Simulation summary

PBEsol predicts that HfO2: polar orthorhombic HfO2 with 1 Al added, and 1 Hf and 2 O removed, in charge state +1, structure abaa55 has an energy change from the start of -0.29 eV.
PBEsol gives NiAs-type nickel(II) sulfide (uniaxially strained by -1.6% along [1$\bar{1}$00]) a density of states within about 0.2 eV of the Fermi energy of 0.613 states/eV per atom, a polarization-averaged intraband plasma energy of 4.661 eV, a bulk resistivity × MFP, directional mean of 10.33 10⁻¹⁶ Ω m², an E$_{strain}$ of 0.795 meV/atom and a tension-positive uniaxial stress of -1.345 GPa.
r²SCAN gives Tm2Ru3Al (P63/mmc) a heat of formation of -0.54 eV atom⁻¹.
PBEsol+DMFT at 600 K, paramagnetic gives K$_2$AgCuF$_6$ (#225) (double counting: following, kelvin: 600) a DMFT bandgap E$_g$ in the PM phase of 3.9 eV, a largest persistent on-site moment along one axis in the paramagnetic DMFT solution of 0.9 Bohr magnetons and a largest instantaneous local magnetic moment along one axis from DMFT of 0.97 Bohr magnetons.
PBE predicts that YAuGe (#194) has a heat of formation of -0.82 eV atom⁻¹.
In experiments on HgS (F-43m) at ambient pressure, the volume is 25.05 Å³/atom (diffraction). Stillinger-Weber (force field) gives beta-mercury sulfide (#216) (at a pressure of 3 GPa) a cell volume per atom of 24.1 Å³ per atom.
TASK predicts that KGaF$_3$ (#166) has a TASK-calculated energy separation between the lowest direct gap and the fundamental gap of 0.42 eV.
LDA+U predicts that a sheet of cobalt dioxide (double layer, interlayer rotation 180°, O–O eclipsed across the interface) has a maximum spin magnetic moment on a single atom of 1.074 Bohr magnetons and an interlayer binding energy of the bilayer of 0.077 J/m^2.
r²SCAN gives Sr$_6$C$_{20}$P$_3$ (#2) a heat of formation of -0.39 eV atom⁻¹.
PBEsol predicts that the ordered Zr$_{0.5}$Ti$_{0.5}$Si(100) surface (#11) (5.1 Å slab) has a surface formation energy of 2.03 J/m^2.
In experiments on NaMgF3 (Pnma), the volume is 11.29 Å³/atom (diffraction). r2SCAN+rVV10 gives NaMgF3 (Cmcm) a cell volume per atom of 10.7 Å³ per atom.
r2SCAN+D4 gives TaTeSe (#51) a crystallographic density D$_x$ of 8.50 g/cm^3 and an electronic density of states at the Fermi level N(E$_F$) of 0.567 per eV per atom.
LDA gives BaGaGeH (P3m1) a cell volume per atom of 20.0 Å³ per atom.
r2SCAN+D4 gives C$_3$HS$_5$Cl (#1) a total magnetic moment per atom of 0.00 μ_B/atom.
r2SCANh predicts that AgCdBS$_3$ (#20) has a total magnetic moment per atom of 0.00 μ_B/atom.
r²SCAN gives Ni$_2$SbTe (#187) a crystallographic density D$_x$ of 8.60 g/cm^3, an energy relative to competing phases of 36 meV/atom, a cohesive energy per atom of 3.73 eV atom⁻¹ and an electronic density of states at the Fermi level N(E$_F$) of 0.59 per eV per atom.
r²SCAN predicts that Cu2Mg2S3 (R-3m) has a total magnetic moment per atom of 0.00 μ_B/atom.
HSE06@PBE gives AlB$_7$N$_8$ (#8) (at a pressure of 1 GPa) a calculated direct gap E$_g$,dir of 3.671 eV.
the Bethe-Salpeter equation (on r2SCAN's bands, from G0W0's gap) gives lithium scandate (#141) (gap: G0W0) a calculated lowest dipole-allowed excitonic transition energy (using the G_0W_0 gap) of 6.47 eV.
PET-OMat-S (machine-learned potential) predicts that the (110) surface of chalcopyrite CuGaSe2 (I-42d) (3.9 Å film) has a surface formation energy of 0.27 J/m^2.
r²SCAN gives Cs2TeF6 (Fm-3m) a crystallographic density D$_x$ of 4.19 g/cm^3, an energy relative to competing phases of 66 meV/atom and a cohesive energy per atom of 3.58 eV atom⁻¹.
r2SCAN+D4 gives WMo$_2$Se$_6$ (#187) an electron band mass of 0.88 m_0.
r²SCAN gives Cs4PbO4 (P-1) a total magnetic moment per atom of 0.00 μ_B/atom.
r2SCAN, from the optical spectrum gives PtCdSn (#166) a Drude plasma energy ħω_p of 7.18 eV.